HSE06 hybrid DFT predicts that rhombohedral bismuth in R3̄m (-1.5% strain applied along the [11̄00] axis) has a V/N of 36 Å3/atom. Experimentally, unstrained Bi (R-3m) has a volume of 35.39 Å³/atom (diffraction).
DD-RSH-CAM predicts that Si_Al in InAlO₃ in P6₃/mmc has a charge-state transition level (+/0) referenced to the VBM of 5.50 eV and a charge-state transition level (+/0) under the CBM of 0.04 eV.
r2SCAN meta-GGA predicts that UCu2Si2 in I4/mmm has a highest spin moment in any atom-centred sphere of 2.34 μ_B. In experiments on UCu2Si2 (I4/mmm), the ordered moment is 2 μB (for U, neutron powder diffraction).
HSE06 hybrid DFT predicts that a vacancy of O next to a vacancy of Si in HfSiO4 in I41/amd (remark: the host may rearrange around v_O–v_Si(-4); v_O–v_Si(-4) may not be converged; v_O–v_Si can rearrange into a lower defect; shallow levels aren't counted) has a minimum stable defect charge q of -4 e.
r2SCAN meta-GGA predicts that Sr₂Ag₄SnGe₃ in P4̄m2 has a mean Bader charge on strontium atoms of 1.42 e, a mean Bader charge on silver atoms of -0.43 e, a mean Bader charge on tin atoms of 0.05 e and a mean Bader charge on germanium atoms of -0.39 e.
HSE06 hybrid DFT predicts that the Ir₂Cu₃Al₃(112̄0) surface in P3m1 (slab thickness = 10.4 Å) has an E_vac − E_F of 4.7 eV.
r2SCAN+rVV10 predicts that La4Ti3O12 in R-3 has a V/N of 12 Å3/atom. In experiments on La4Ti3O12 (R-3), the volume is 12.33 Å³/atom (diffraction).
r2SCAN+rVV10 predicts that InTa₃Se₆ in P6₃/mcm has a bandwidth of hyperbolic dispersion of 0.00 eV and an average imaginary part of the interband relative permittivity (800–2500 nm) of 1.1.
r2SCAN+rVV10 with HSE06 band edges gives S_Sn in Pt₂SnS₆ in C2/m (at the allowed chemical potentials that minimize its formation energy) (remark: further charges may be stable) a formation energy ΔE_f with the Fermi level at the center of the bandgap of 1.75 eV.
r2SCAN meta-GGA predicts that BaAg₃Sn in I4mm has a V/N of 26 Å3/atom.
SOGGA predicts that SrAuSi₃ in I4mm has a heat of formation of -0.5 eV/atom.
r2SCAN with HSE06 band edges predicts that Li_Ca in grossite calcium dialuminate has a ZPL of the conduction-band-to-defect transition (initial charge state 0) of 4.90 eV, a reorganisation energy λ for electron capture by a centre of charge 0 of 1.30 eV, a mean phonon energy E_ph for capture of an electron by the 0 charge state of 72 meV, a lower-bound estimate of the Huang–Rhys parameter S for electron trapping in charge state 0 of 18.0, a classical nonradiative multiphonon (NMP) barrier for electron capture in charge state 0 of 2.49 eV and an emission peak energy for radiative electron capture in charge state 0 of 3.60 eV.
r2SCAN+rVV10 gives RbCuIrCl₆ in C2 a mean Bader charge on rubidium atoms of 0.89 e, a mean Bader charge on copper atoms of 1.00 e, a mean Bader charge on iridium atoms of 1.10 e and a mean Bader charge on chlorine atoms of -0.50 e.
r2SCAN meta-GGA predicts that SrBaNI in P6̄m2 has a heat of formation of -1.4 eV/atom.
r2SCAN + spin-orbit coupling gives Na₃Ni₂FeO₆ in C2/m a m_orb(Ni) for M ∥ b of 0.053 μ_B, a m_orb(Fe) for M ∥ b of 0.015 μ_B, an orbital magnetic moment of nickel with spins along [1 0 0.15] of 0.032 μ_B and an orbital magnetic moment of iron with spins along [1 0 0.15] of 0.013 μ_B.
r2SCAN meta-GGA predicts that YW3B4 in Pmm2 has a V/N of 12 Å3/atom.
r2SCAN+U predicts that CaCo(PO₄)₂ in C2/m has a mean Bader charge on calcium atoms of 1.69 e, a mean Bader charge on cobalt atoms of 1.88 e, a mean Bader charge on phosphorus atoms of 3.88 e and a mean Bader charge on oxygen atoms of -1.42 e.
r2SCAN meta-GGA predicts that Nb₂CrB₂ in P4/mbm has a μ_0M of 0.033 T and a P(E_F) of -35 %.
r2SCAN+rVV10 gives Nd₃Au₃Sb₄ in I4̄3d (remark: 4f levels left out) an E_hull of 0.0 meV per atom, a ρ_calc of 9.95 g cm⁻³ and a SOC-corrected formation energy of -1.010 eV/atom.
PET-OMAD-S (machine-learned potential) gives SrCa3Ru2Ga2 in Cm a V/N of 29 Å3/atom.
r2SCAN meta-GGA gives CuAu₂ in C2/m a D(E_F) with spin-orbit interaction of 0.27 per eV per atom.
r2SCAN meta-GGA gives MgCuAs in Pnma a ratio of bulk modulus to shear modulus of 2.13, a speed of sound (longitudinal) of 5.05 km s⁻¹, a transverse elastic wave velocity v_t of 2.71 km s⁻¹, an average sound velocity of 3.03 km s⁻¹, a Debye characteristic temperature of 356 K and a minimum lattice thermal conductivity of 0.91 W/(m·K).
r2SCAN meta-GGA predicts that Ca4AuIn3 in P4/mmm has a (ρλ)_max (worst transport axis) of 19.4 ×10⁻¹⁶ Ω m².
r2SCAN+rVV10 with HSE06 band edges gives O on Se's site in SiSe2 in P21/c (site 4e at 0.49 0.19 0.73, in the growth that favours it most) a formation energy in the 0 charge state with the Fermi level at the valence band maximum of 0.74 eV and a formation energy in the -2 charge state with the Fermi level at the valence band maximum of 7.94 eV.